Simulation summary

Calculations on BaRhInSn2 [I4mm] with r2SCAN, for the best-conducting or the mean polarisation yield a lowest plasmon excitation energy (polarization-averaged or polarized along the best-conducting direction) of 11.32 eV.
Experimentally, unstrained ZnSe (F-43m) has a band gap of 2.67 eV (300 K, direct). With RPBE, we obtain for zinc-blende ZnSe ((111) plane strained biaxially by -1%) a theoretical energy gap of 1.23 eV.
Calculations on HfTiGe2 [P4/mmm, No. 123] with DFT-r2SCAN yield a lowest optical phonon frequency at Γ (imaginary shown as negative) of 91.95 cm⁻¹.
As measured, Cs2AgBiCl6 (Fm-3m) has a volume of 31.43 Å³/atom (293 K, diffraction). With DFT-r2SCAN, we obtain for cesium silver bismuth chloride double perovskite [Fm-3m, No. 225] a V/N of 31.6 A^3/atom.
Calculations on Ba2NF [R-3m, No. 166] with HSE06@PBE yield a theoretical smallest direct gap of 1.998 eV.
Calculations on rhombohedral aluminium carbide ((0001) plane strained biaxially by -2.4%) with DFT-PBEsol yield a lowest optical phonon frequency at Γ (imaginary shown as negative) of 163.9 cm⁻¹, an average lattice thermal conductivity at 300 K of 34.71 W/mK, a κL (⊥ c, 300 K) of 38.02 W/mK, a c-axis κ_lat at 300 K of 28.08 W/mK and a direction-averaged lattice contribution to the thermal conductivity at 300 K with every element isotopically pure of 34.80 W/mK.
When BaW2TeO9 (P21) is measured, the volume is 13.97 Å³/atom (293 K, diffraction). With DFT-r2SCAN, we obtain for BaW2TeO9 [P2_1, No. 4] a V/N of 14.1 A^3/atom.
With DFT-PBEsol, we obtain for InAlN2 [R3m, No. 160] ((0001) plane strained biaxially by -0.5%) a polycrystalline transverse sound velocity of 3.682 km s⁻¹ and a Debye temperature (elastic) of 524.3 K.
With DFT-PBE, we obtain for LaCuSb2 [P4/nmm] a crystallographic density Dx of 7.35 g/cc, an E_hull (compound itself excluded from the hull) of -17 meV per atom, an E_coh of 4.02 eV per atom and a DOS at EF of 0.367 per eV per atom.
With r2SCAN+U, we obtain for V2F5 [C2/c] a crystallographic density Dx of 3.72 g/cc.
With DFT-r2SCAN, we obtain for 6R-calcium digermanide [R-3m, No. 166] a spectral width of the hyperbolic region of 0.00 eV, a C* (CIE L*C*h) of 5, a lightness L* of 75, a CIELAB a* of -2, a b* (yellowness/blueness) of -5 and an α_sol (flat surface) of 56 %.
Calculations on GaAs, doped with 10^19.09 cm⁻³ Be, grown at 880 °C with anion share 0.53 and 10^−1 bar of hydrogen, annealed at 550 °C with VASP (PBEsol) yield a common logarithm of the number of holes per cubic centimeter of 19.09, an acceptor level above the valence band maximum of 0.0202 eV, a log10(compensating charge concentration [cm^-3]) of 14.48 and a dopant chemical potential relative to saturation of -0.875 eV.
When CaH2 (orthorhombic, Pnma) is measured, the formation enthalpy is -186 kJ/mol. Calculations on CaH2 (calcium hydride) [Fm-3m, No. 225] with PBE+D3 yield a formation energy of -0.48 eV per atom.
With DFT-PBE, we obtain for TaWN2 [Pmm2] (+1% biaxial strain in the (010) plane) a lowest optical phonon frequency at Γ (imaginary shown as negative) of 122.8 cm⁻¹.
With DFT-r2SCAN, we obtain for Cs2CaSn4 [Cmcm, No. 63] (ISPIN = 1) a crystallographic density Dx of 3.92 g/cc and an E_coh of 2.74 eV per atom.
With GW (G₀W₀@PBE), we obtain for CuAu-ordered GaAlAs2 [P-4m2, No. 115] a theoretical smallest direct gap of 1.877 eV.
With HSE06@PBE, we obtain for SnSiO4 [I-4, No. 82] ([001] axis strained by -3.6%, remaining dimensions unchanged) a theoretical smallest direct gap of 5.479 eV.
With DFT-r2SCAN, we obtain for Cs2SnO3 (cesium stannate) [Cmcm, No. 63] a V/N of 21.4 A^3/atom.
With DFT (LDA), we obtain for K2Hf2CBi2 [I4/mmm, No. 139] a crystallographic density Dx of 7.99 g/cc and a DOS at EF of 0.29 per eV per atom.
With DFT-r2SCAN, we obtain for Ba2Y2Cu13 [R-3m] a formation energy of -0.10 eV per atom.
Experimentally, TiO2 (Pbcn) has a density of 4350 kg/m³ (α-PbO2 type, orthorhombic, theoretical (X-ray) density). Experimentally, TiO2 (phase not stated) has a cohesive energy of 435 kcal/mol. With DFT-r2SCAN, we obtain for columbite titania a crystallographic density Dx of 4.33 g/cc and an E_coh of 6.77 eV per atom.
Calculations on K2MgV2O7 [P42/mnm] with DFT-r2SCAN yield a net magnetization of 0.00 μB/atom.
Calculations on TiHg [P4/mmm, No. 123] with DFT-r2SCAN yield a formation energy of -0.12 eV per atom.
With DFT (LDA), we obtain for berndtite (tin(IV) sulfide) [P-3m1, No. 164] ((0001) plane strained biaxially by +1%) an electron effective mass of 0.36 m_0.
Calculations on In2PSb [P-4m2, No. 115] with DFT-PBEsol yield a V/N of 29.8 A^3/atom.
Calculations on DyCrO4 [I41/amd] with DFT-PBE yield a shear modulus of 46 GPa and an E of 124 GPa.
In experiments on AlP (F-43m), the static permittivity is 9.8 (300 K). With DFT-PBE, we obtain for B3 aluminium phosphide a static dielectric constant κ of 10.4.
In the lab, TiC (Fm-3m) shows a superconducting temperature of 1.15 K. Calculations on rock-salt titanium monocarbide [Fm-3m, No. 225] with anisotropic Eliashberg theory in PBEsol yield a critical temperature within the anisotropic Migdal–Eliashberg formalism of 0.0 K.
Calculations on K2ThI6 [P-31m, No. 162] with DFT-HSE06 yield a theoretical energy gap of 4.32 eV.
Calculations on CsZnTaTe4 [I-4, No. 82] with DFT-HSE06 yield a theoretical energy gap of 2.05 eV.
Calculations on Pb2CdF6 [P-3m1, No. 164] with DFT-r2SCAN yield a crystallographic density Dx of 7.46 g/cc, an E_hull (compound itself excluded from the hull) of 19 meV per atom and an E_coh of 3.85 eV per atom.
Calculations on Na2ZrBr6 [R-3] with DFT-HSE06 yield a theoretical Eg (direct) of 3.88 eV.